Reported measurements

SrCuSF (P4/nmm, Z = 2, diffraction) by measurement -> unit-cell volume 135.6 Å³
CaSn(BO3)2 (nordenskioldite, dolomite type, R-3, hexagonal axes, Z = 3) by measurement -> unit-cell volume 328.6 Å³
BaGa4Se7 (Pc, 24 atoms per cell, 93 K, diffraction) by measurement -> unit-cell volume 624.1 Å³
LaP (Fm-3m, Z = 4, X-ray diffraction) by measurement -> unit-cell volume 218.7 Å³
CsCaF3 (Pm-3m, 5 atoms per cell) by measurement -> unit-cell volume 92.71 Å³
Zr3Co (Cmcm, Z = 4, diffraction) by measurement -> unit-cell volume 317.2 Å³
LaCO3F (bastnäsite, P-62c, 36 atoms per cell, 298 K, powder X-ray diffraction) by measurement -> unit-cell volume 439.8 Å³
Ni2In3 (δ', D5_13, P-3m1, Z = 1) by measurement -> unit-cell volume 88.46 Å³